Simulation summary

r2SCAN meta-GGA run on CsRuInH6 (P312) finished: m_e* (DOS) = 2.3 mₑ, CB effective density of states at room temperature = 8.5e+19 cm^-3, spacing of the two lowest CBs = 1.53 eV, valence-band hole effective mass = 7.6 mₑ, hole density-of-states effective mass = 11 mₑ, 300 K effective density of valence-band states N_V = 9.1e+20 cm^-3
r2SCAN meta-GGA run on NaNbB4 (P6/mmm) finished: absolute value of the nuclear quadrupole coupling constant of niobium = 36.2 MHz, highest pure quadrupole resonance frequency of niobium = 6.04 MHz, electric field gradient V_zz at B = 0.95 ×10²¹ V/m², asymmetry parameter of the electric field gradient at B = 0.00, absolute value of the nuclear quadrupole coupling constant of boron = 0.933 MHz, highest pure quadrupole resonance frequency of boron = 0.467 MHz
r2SCAN+U run on Ca2NiO4 (I4/mmm) finished: elastic tensor component C11 = 232 GPa, elastic tensor component C12 = 74.1 GPa, elastic tensor component C13 = 80.2 GPa, elastic tensor component C33 = 293 GPa, elastic tensor component C44 = 71.7 GPa, elastic tensor component C66 = 61.4 GPa
r2SCAN meta-GGA run on Pu(HF2)F2 (Cmcm) finished: E_hull = 54 meV per atom, cohesive energy per atom = 4.81 eV atom⁻¹, ρ = 6.38 g/cm3, E_form (SOC) = -3.272 eV atom⁻¹
r2SCAN meta-GGA run on LaRu2Sn2B (P4/mmm) finished: interband imaginary permittivity ε″ at 0.5 eV = 33, interband imaginary permittivity ε″ at 0.75 eV = 16, interband imaginary permittivity ε″ at 1 eV = 15, interband imaginary permittivity ε″ at 1.25 eV = 16, interband imaginary permittivity ε″ at 1.5 eV = 16, interband imaginary permittivity ε″ at 2 eV = 13
r2SCAN meta-GGA run on Ca2RhO3 (Immm) finished: interband imaginary permittivity ε″ at 3 eV = 1.7, interband imaginary permittivity ε″ at 5 eV = 2.8
r2SCAN meta-GGA run on TiVWIr (F-43m), 193Ir Mössbauer spectrum finished: δ(Ir) relative to metallic Ir = 1.53 mm/s, quadrupole splitting ΔE_Q of Ir = 0.00 mm/s
r2SCAN meta-GGA run on BaCuAgSnS3Se (P1) finished: formation energy from the elements = -0.93 eV atom⁻¹
r2SCAN meta-GGA run on Ni5Pt6 (P2/m) finished: resistivity–mean free path product along the worst axis = 12.0 ×10⁻¹⁶ Ω m², transport spin polarization = 42 %
r2SCAN meta-GGA run on Ca8N5 (F-43m) finished: shear modulus G = 25.7 GPa, Young's modulus = 67.0 GPa, Poisson's ratio = 0.31, ρ = 2.45 g/cm3, bulk modulus of elasticity = 57.5 GPa, elastic anisotropy (universal index) = 1.1
r2SCAN meta-GGA run on Pd4S (P-421c), isolated Co solute atom (remark: it replaces Pd) finished: solution energy referenced to the solute chemical potential at saturation = 0.59 eV, ΔV = -2.3 Å³ per solute atom, μ_solute = 2.0 μ_B
r2SCAN+U+rVV10 run on Fr3Fe2Cl9 (P63/mmc), at 300 kelvin finished: 50% thermal conductivity accumulation frequency = 18 cm-1, 90% thermal conductivity accumulation frequency = 47 cm-1
r2SCAN+D3(BJ) run on ordered Hf0.2Ti0.8S2 (P-3m1), biaxial ε_∥ = -1.5%, (0001) plane finished: theoretical lowest direct bandgap = 0.627 eV
r2SCAN with HSE06 band edges run on α-PbO2-type SnO2 (Pbcn), sulfur incorporated on the oxygen sublattice (SO), growth conditions most conducive to defect formation (remark: further charges may be stable) finished: formation energy (charge +4, Fermi level at VBM) = -4.11 eV, formation energy (charge +3, Fermi level at VBM) = -2.15 eV, formation energy (charge +2, Fermi level at VBM) = -1.63 eV, formation energy (charge +1, Fermi level at VBM) = 0.46 eV, formation energy (charge 0, Fermi level at VBM) = 2.25 eV
r2SCAN meta-GGA run on Zr2Ir2Ge (C2/c) finished: electric field gradient V_zz at Zr = 5.94 ×10²¹ V/m², asymmetry parameter of the electric field gradient at Zr = 0.98, absolute value of the nuclear quadrupole coupling constant of zirconium = 25.3 MHz, highest pure quadrupole resonance frequency of zirconium = 6.72 MHz, electric field gradient V_zz at Ge = 5.27 ×10²¹ V/m², asymmetry parameter of the electric field gradient at Ge = 0.22
HSE06 with spin–orbit coupling run on ordered MgSe0.75S0.25 (Pmn21), hole transport finished: (PF/τ)_max (300 K) = 7.4 ×10¹⁰ W/(m K² s), (PF/τ)_max (600 K) = 17 ×10¹⁰ W/(m K² s), (PF/τ)_max (900 K) = 25 ×10¹⁰ W/(m K² s)
r2SCAN meta-GGA run on Sm3AgSiS7 (P63) (remark: 4f levels left out) finished: E_hull = 0.0 meV per atom, ρ = 5.23 g/cm3
r2SCAN+rVV10 run on RbLiCaBr4 (P21/m) finished: E_hull = 51 meV per atom, cohesive energy per atom = 3.54 eV atom⁻¹, ρ = 3.53 g/cm3
r2SCAN+rVV10 run on LiRhCl4 (P2/m) finished: effective hole mass parallel to b = 1.7 mₑ, m_h at 4° to the (001) plane normal = 3.3 mₑ, hole effective mass at 4° from the a axis = 6.5 mₑ
r2SCAN+rVV10 run on BaMg6Bi4 (I4/mmm) finished: average Bader volume per Ba atom = 31.5 Å³, average Bader volume per Mg atom = 9.5 Å³, average Bader volume per Bi atom = 60.1 Å³
r2SCAN meta-GGA run on FePO4 (P-1), neutral oxygen vacancy (VO) (site 3 of 4), 36-atom host supercell finished: mean outward displacement of first-shell atoms from the defect site = -0.183 Å, maximum host-atom displacement = 0.201 Å
r2SCAN+U run on AgFe(CO3)2 (R-3), at 600 kelvin finished: cubic-to-harmonic force ratio in percent at classical thermal displacements = 20, percent 4-phonon contribution to τ⁻¹ of heat-carrying phonons = 26, tunnelling contribution as a percentage of thermal conductivity = 24
GGA-PBEsol run on NbMo2ZnN (P4/nmm), (001) surface finished: work function = 4.31 eV
r2SCAN meta-GGA run on Hf2In4Ga (P4/mbm) finished: N(E_F) including spin-orbit coupling = 0.40 per eV per atom
r2SCAN meta-GGA run on Na3BN2 (P21/c) finished: cell volume per atom = 13.6 Å^3/atom [expt.: volume = 13.87 Å³/atom (diffraction)]
r2SCAN+U run on Ce2NCl2F (Ibam) finished: cell volume per atom = 19.8 Å^3/atom
PET-OMat-S (machine-learned potential) run on SbCrF6 (R-3) (remark: doubtful: it relaxed to a cell whose proportions differ from the given one's by over 8%) finished: elastic constant C44 = 24.14 GPa, ν_VRH = 0.037, longitudinal sound velocity v_l (polycrystalline) = 3.321 km/s, transverse acoustic velocity v_T in polycrystalline form = 2.303 km/s, Debye temperature from elastic wave velocities = 290.6 K
r2SCAN meta-GGA run on Ag2Zn3Al3 (R32) finished: shear modulus G = 52.7 GPa, Young's modulus = 133 GPa, Poisson's ratio = 0.27, ρ = 6.47 g/cm3, bulk modulus of elasticity = 94.6 GPa, elastic anisotropy (universal index) = 0.20
G0W0@r2SCAN run on Lu2Hf2O7 (Cm), start: r²SCAN finished: smallest vertical quasi-particle gap at the G₀W₀ level with an r²SCAN reference = 5.88 eV, energy difference between the lowest direct and fundamental quasiparticle gaps (G₀W₀, r²SCAN starting point) = 0.00 eV
r2SCAN meta-GGA run on Mg2Pd3Ag2 (R-3m) finished: electronic density of states at the Fermi level N(E_F) = 0.27 per eV per atom
r2SCAN meta-GGA run on BaBiTaO6 (P-31c) finished: absolute value of the nuclear quadrupole coupling constant of bismuth = 50.7 MHz, highest pure quadrupole resonance frequency of bismuth = 8.45 MHz, electric field gradient V_zz at Ta = 1.63 ×10²¹ V/m², asymmetry parameter of the electric field gradient at Ta = 0.00, absolute value of the nuclear quadrupole coupling constant of tantalum = 125 MHz, highest pure quadrupole resonance frequency of tantalum = 26.7 MHz
HSE06+D3 run on Pb3SnTe4 (R-3m) finished: magnetic moment per atom = 0.00 μ_B/atom